{"formula": "VNaN2", "sg": "I-42d", "xc": "HSEsol", "heat of formation [eV atom⁻¹]": -0.8}
{"formula": "Pu2InF8", "sg": "Cm", "xc": "r²SCAN+U", "heat of formation [eV atom⁻¹]": -3.6}
{"formula": "GaPdLaN", "sg": "P4/nmm", "xc": "DFT-r2SCAN", "heat of formation [eV atom⁻¹]": -1.1}
{"formula": "Au3Sr2As", "sg": "Fmmm", "xc": "DFT-r2SCAN", "heat of formation [eV atom⁻¹]": -0.9}
{"formula": "C18H10F4N2O5Zn", "sg": "P-1", "xc": "r²SCAN+rVV10", "heat of formation [eV atom⁻¹]": -0.5}
{"formula": "CuNiV2", "sg": "P4/nmm", "xc": "DFT-r2SCAN", "heat of formation [eV atom⁻¹]": -0.1}
{"formula": "Zn5I2O12", "sg": "P312", "xc": "DFT-r2SCAN", "heat of formation [eV atom⁻¹]": -0.9}
{"formula": "Sc4Co3Ga", "sg": "P4/mmm", "xc": "SOGGA11", "heat of formation [eV atom⁻¹]": -0.4}
{"formula": "Pt6RhNb2", "sg": "C2/m", "xc": "DFT-r2SCAN", "heat of formation [eV atom⁻¹]": -0.6}
{"formula": "β-Li3AsO4", "measured": "formation enthalpy = -1702 kJ/mol (298 K, Barin's thermochemical tables)", "xc": "r²SCAN+rVV10", "heat of formation [eV atom⁻¹]": -2.1}
{"formula": "GaCO3F", "sg": "P21/m", "xc": "r²SCAN+rVV10", "heat of formation [eV atom⁻¹]": -1.9}
{"formula": "NiB4O7", "sg": "Cmcm", "xc": "r²SCAN+U", "heat of formation [eV atom⁻¹]": -2.4}
{"formula": "PdTb2BaO5", "sg": "Pnma", "xc": "DFT-PBEsol", "heat of formation [eV atom⁻¹]": -2.8}
{"formula": "Al4Ni4CoTi", "sg": "Cm", "xc": "r²SCAN+rVV10", "heat of formation [eV atom⁻¹]": -0.6}
{"formula": "NiPt2", "sg": "P-3m1", "xc": "WC", "heat of formation [eV atom⁻¹]": 0.0}
{"formula": "SnZnCs2Te4", "sg": "I-42m", "xc": "r²SCAN+rVV10", "heat of formation [eV atom⁻¹]": -0.8}
{"formula": "ZnZr4O2", "sg": "Cmcm", "xc": "DFT-r2SCAN", "heat of formation [eV atom⁻¹]": -1.7}
{"formula": "BaMgIr", "sg": "P4/nmm", "xc": "DFT-r2SCAN", "heat of formation [eV atom⁻¹]": -0.3}
{"formula": "MgAu5Al", "sg": "P4/mmm", "xc": "DFT-r2SCAN", "heat of formation [eV atom⁻¹]": -0.4}
{"formula": "PtFrF6", "sg": "R-3m", "xc": "DFT-HSE06", "remark": "doubtful: the cell isn't fully relaxed", "heat of formation [eV atom⁻¹]": -1.7}
{"formula": "PdGeS3", "sg": "C2/m", "xc": "r²SCAN+rVV10", "heat of formation [eV atom⁻¹]": -0.4}
{"formula": "La5Ge3", "sg": "P63/mcm", "xc": "DFT (LDA)", "heat of formation [eV atom⁻¹]": -0.7}
{"formula": "NaO4Cl", "sg": "P42/nmc", "measured": "NaO4Cl (Cmcm): formation enthalpy = -0.661 eV per atom (at 298 K, by solution calorimetry)", "xc": "DFT (LDA)", "remark": "doubtful: it includes the strain energy of another functional's geometry", "heat of formation [eV atom⁻¹]": -0.8}
{"formula": "In2AuMg5", "sg": "Pbam", "xc": "DFT-r2SCAN", "heat of formation [eV atom⁻¹]": -0.2}
{"formula": "La2ScSn2", "sg": "Immm", "xc": "r²SCAN+D3(BJ)-ATM", "heat of formation [eV atom⁻¹]": -0.8}
{"formula": "TlRb5S4", "sg": "Pmmn", "xc": "r²SCAN+rVV10", "heat of formation [eV atom⁻¹]": -1.1}
{"formula": "SrTa2O6", "sg": "Pbam", "xc": "DFT-r2SCAN", "heat of formation [eV atom⁻¹]": -3.3}
{"formula": "ErRu2Si2", "sg": "I4/mmm", "xc": "DFT-r2SCAN", "heat of formation [eV atom⁻¹]": -1.0}
{"formula": "AgC4N3", "sg": "Ima2", "xc": "rVV10", "heat of formation [eV atom⁻¹]": 0.4}
{"formula": "AgCoBa2N", "sg": "P4/mmm", "xc": "LAK", "remark": "doubtful: it includes the strain energy of another functional's geometry", "heat of formation [eV atom⁻¹]": -0.2}
{"formula": "Cr2W2V5", "sg": "P-1", "xc": "DFT-r2SCAN", "heat of formation [eV atom⁻¹]": 0.0}
{"formula": "Ca4O(PO4)2", "sg": "P21", "measured": "formation enthalpy = -4760 kJ/mol", "xc": "DFT-r2SCAN", "heat of formation [eV atom⁻¹]": -3.1}